Computed values

Calculations on the (011) face of platinum digermanide (Pnnm, no. 58) with r2SCAN yield a surface energy γ of 1.0 J/m².
With PBEsol, we obtain for ordered Mg$_{0.8}$Cd$_{0.2}$Te (R3m, no. 160) a softest optical mode frequency at q = 0 (negative if unstable) of 21.72 1/cm, an average high-frequency dielectric constant of 6.129, a directionally averaged lattice thermal conductivity κ$_L$ at 300 K of 5.443 W/mK, a lattice contribution to the thermal conductivity normal to the c axis at 300 K of 6.107 W/mK, an average lattice thermal conductivity of the isotopically pure crystal at 300 K of 5.567 W/mK and a polarization-averaged long-wavelength refractive index of 2.476.
Experiment gives HfO2 (P21/c) a volume of 11.53 Å³/atom (diffraction). With r2SCAN+U, we obtain for rutile HfO2 (P42/mnm) a V/N of 13 Å³/atom.
Calculations on germanium with HSE06 + spin-orbit coupling yield an intrinsic Seebeck coefficient at 600 K with DOS scattering of -217 uV/K and an intrinsic Seebeck coefficient at 900 K with DOS scattering of -159 uV/K.
With r2SCAN+rVV10, we obtain for TaAuK$_2$S$_4$ (Fddd, no. 70) an a-axis hole effective mass of 0.92 m_0, a m*$_h$,b of 1.6 m_0 and a m$_h$* (∥ c) of 2.5 m_0.
With r2SCAN + spin-orbit coupling, we obtain for free holes in TlAu$_3$Rb$_2$ (Pmma, no. 51) (remark: The undoped crystal's own electrons and holes change the coefficient by 10 μV/K or more up to 10²⁰ per cm³ at 300 K, up to 10²⁰ at 600 K and up to 10²¹ at 900 K, and the second set's often at heavier doping and lower temperature too. Those values, of which some even have their sign reversed, hang on the overlap, and on giving electrons and holes the same relaxation time. r2SCAN can close a real gap. HSE06 gives these bands no gap) a thermoelectric power at 600 K and a carrier density of 1e+18 cm⁻³ of -6 uV/K, a thermoelectric power at 600 K and a carrier density of 1e+19 cm⁻³ of -5 uV/K, a thermoelectric power at 600 K and a carrier density of 1e+20 cm⁻³ of -1 uV/K and a thermoelectric power at 600 K and a carrier density of 1e+21 cm⁻³ of 18 uV/K.
With r2SCAN+U and HSE06, we obtain for Na$_2$Ni$_3$P$_2$O$_{10}$H$_2$ (C2/m, no. 12) an optical dielectric constant of 2.88, an ε$_{ionic}$ of 8.98, a refractive index n of 1.70, a birefringence of 0.030, a sub-bandgap reflectance of 0.067 and an electronic polarizability of 17.8 Å³ per formula unit.
With HSE06, we obtain for ThRb$_2$I$_5$Br (I4mm, no. 107) a calculated E$_g$^dir of 3.78 eV, a calculated E$_{gap}$ with SO coupling of 3.53 eV and a calculated minimum vertical band gap in the presence of SOC of 3.53 eV.